{"formula": "La₂V₅Sb₃", "sg": "Cmcm", "xc": "r2SCAN+rVV10", "volume [Å³/atom]": 22.1}
{"formula": "Sr₂Ga₂Al", "sg": "Immm", "xc": "DFT-PBEsol", "volume [Å³/atom]": 26.9}
{"formula": "SrCoAsO₆", "sg": "P312", "xc": "r2SCAN+U", "volume [Å³/atom]": 12.4}
{"formula": "KCuTe", "sg": "P-6m2", "experiment": "KCuTe (P63/mmc): volume = 28.57 Å³/atom (diffraction)", "xc": "r2SCAN+rVV10", "volume [Å³/atom]": 28.1}
{"formula": "IrNi", "sg": "R3̄m", "xc": "DFT (r2SCAN)", "volume [Å³/atom]": 12.6}
{"formula": "BaIn₂Si₃O₁₀", "sg": "P2₁/m", "xc": "DFT (r2SCAN)", "volume [Å³/atom]": 12.8}
{"formula": "Cu₂SnS₃ (dicopper tin trisulfide)", "sg": "Imm2", "experiment": "Cu2SnS3 (Cc): volume = 20.11 Å³/atom (diffraction)", "xc": "hybrid DFT (HSE06)", "volume [Å³/atom]": 20.4}
{"formula": "Ti₅Ir₄In", "sg": "P4/mmm", "xc": "DFT (r2SCAN)", "volume [Å³/atom]": 15.8}
{"formula": "Ta₅CN₄", "sg": "R3̄m", "case": "external pressure of 4.5 GPa", "xc": "MACE-MPA-0 (machine-learned potential)", "volume [Å³/atom]": 10.9}
{"formula": "ordered Ga₀.₆Al₀.₄Sb", "sg": "R3m", "xc": "DFT-PBEsol", "volume [Å³/atom]": 28.8}
{"formula": "ZnMn₂O₄ (zinc manganite)", "sg": "Fddd", "experiment": "ZnMn2O4 (I41/amd): volume = 10.80 Å³/atom (diffraction)", "xc": "r2SCAN+U", "volume [Å³/atom]": 10.8}
{"formula": "GdNiGe₂", "sg": "Cmcm", "xc": "DFT (r2SCAN)", "volume [Å³/atom]": 17.8}
{"formula": "SrBi₄Ti₄O₁₅ (strontium bismuth titanate)", "sg": "Cmc2₁", "xc": "DFT (r2SCAN)", "volume [Å³/atom]": 12.8}
{"formula": "Na2AgU2Se6", "sg": "C2/m", "xc": "r2SCAN+rVV10", "volume [Å³/atom]": 26.8}
{"formula": "FeRh₂In", "sg": "P4/mmm", "case": "external pressure of 6 GPa", "xc": "SevenNet-l3i5 (machine-learned potential)", "remark": "doubtful: it relaxed to a cell whose proportions differ from the given one's by over 8%", "volume [Å³/atom]": 14.9}
{"formula": "LiTi2N3", "sg": "P-3m1", "xc": "DFT (r2SCAN)", "volume [Å³/atom]": 9.6}